Simulation summary

Calculations on NaCaBiO4 (sodium calcium bismuth oxide) [Pnma] with DFT-HSE06 yield a total magnetic moment per atom of 0.00 μ_B/atom. With DFT-r2SCAN, we obtain for Zr2FePt3Si4 (zirconium iron platinum silicide) [P-4m2] a total magnetic moment per atom of 0.06 μ_B/atom. Calculations on Tl2In2CrCl6 (thallium indium chromium chloride) [C2/m] with r²SCAN+U+rVV10 yield a total magnetic moment per atom of 0.00 μ_B/atom. Calculations on Na7Fe9O18 (sodium iron oxide) [P-1] with r²SCAN+U+rVV10 yield a total magnetic moment per atom of 0.00 μ_B/atom. Calculations on the Y-Co-Ga compound Y2CoGa3 [Cm] with DFT-r2SCAN yield a total magnetic moment per atom of 0.00 μ_B/atom. With r²SCAN+rVV10, we obtain for Li2UTe3 (lithium uranium telluride) [C2/m] a total magnetic moment per atom of 0.33 μ_B/atom. Calculations on CaPtRhO6 (calcium platinum rhodium oxide) [P-31c] with DFT-r2SCAN yield a total magnetic moment per atom of 0.33 μ_B/atom. With r²SCAN+rVV10, we obtain for VSn3S4Te4 [P3m1] a total magnetic moment per atom of 0.10 μ_B/atom. With DFT-r2SCAN, we obtain for HfSF [P213] (remark: the magnetic order is undecided) a total magnetic moment per atom of 0.33 μ_B/atom. Calculations on NiTa2Br12 [P-1] with r²SCANh yield a total magnetic moment per atom of 0.13 μ_B/atom. Calculations on Li4RhO4 (lithium rhodium oxide) [P-1] with DFT-r2SCAN yield a total magnetic moment per atom of 0.11 μ_B/atom. Calculations on Nb3Re2N6 (niobium rhenium nitride) [P-6m2] with DFT-r2SCAN yield a total magnetic moment per atom of 0.00 μ_B/atom. With r²SCAN+U, we obtain for BaCaFe4O7 (barium calcium iron oxide) [Cc] a total magnetic moment per atom of 0.00 μ_B/atom. Calculations on TaFeTe2 (tantalum iron telluride) [P3m1] (++− spin pattern) with rVV10 yield a total magnetic moment per atom of 0.08 μ_B/atom. With DFT-r2SCAN, we obtain for Eu2GeO5 [C2/c] a total magnetic moment per atom of 0.00 μ_B/atom. Calculations on Zr11PdAu3C10 (zirconium palladium gold carbide) [P-3] with DFT-r2SCAN yield a total magnetic moment per atom of 0.00 μ_B/atom. Calculations on the Nb-Co-Ga compound NbCo2Ga [I4/mmm] with HSE03 yield a total magnetic moment per atom of 0.54 μ_B/atom. In the lab, NbCo2Ga (Fm-3m) shows a saturation moment per atom of 0.3475 μB. Calculations on the Rh-Co-Ni compound Rh4CoNi5 [C2/m] with DFT (LDA) yield a total magnetic moment per atom of 0.51 μ_B/atom. With DFT-r2SCAN, we obtain for Sc3Ir2 [I4/mmm] a total magnetic moment per atom of 0.00 μ_B/atom. Calculations on Mg2HgZnS4 [I-42m] with DFT-r2SCAN yield a total magnetic moment per atom of 0.00 μ_B/atom. Calculations on IrMn3Ag2 [Pm] with DFT (LDA) yield a total magnetic moment per atom of 0.55 μ_B/atom. Calculations on PbPdIrO6 (lead palladium iridium oxide) [P-31c] with DFT-r2SCAN yield a total magnetic moment per atom of 0.00 μ_B/atom. Calculations on LuZnF5 (lutetium zinc fluoride) [C2/c] with PBE0 yield a total magnetic moment per atom of 0.00 μ_B/atom. Calculations on MnZn13 [C2/m] with DFT-HSE06 yield a total magnetic moment per atom of 0.21 μ_B/atom. With DFT-r2SCAN, we obtain for MgBO2F [P21/c] a total magnetic moment per atom of 0.00 μ_B/atom. With BEEF-vdW, we obtain for L11 PtCo [R-3m] a total magnetic moment per atom of 1.07 μ_B/atom. In experiments on PtCo (P4/mmm), the net moment is 1.2 μB/atom. Calculations on the Mn-Ag compound MnAg4 [I4/m] with DFT-r2SCAN yield a total magnetic moment per atom of 0.87 μ_B/atom. Calculations on CsMnBr3 [P63/mmc] (-2% biaxial strain in the (0001) plane) with HISS (remark: not the ground state) yield a total magnetic moment per atom of 1.00 μ_B/atom. With r²SCAN+U+rVV10, we obtain for NaCrBr4 [C2/m] a total magnetic moment per atom of 0.50 μ_B/atom. With DFT-r2SCAN, we obtain for Fr2ReF7 [C2/c] a total magnetic moment per atom of 0.20 μ_B/atom. Calculations on high-temperature cubic BaSO4 with DFT-r2SCAN yield a total magnetic moment per atom of 0.00 μ_B/atom. With DFT-HSE06, we obtain for K2HgO2 (potassium mercury oxide) [I4/mmm] a total magnetic moment per atom of 0.00 μ_B/atom.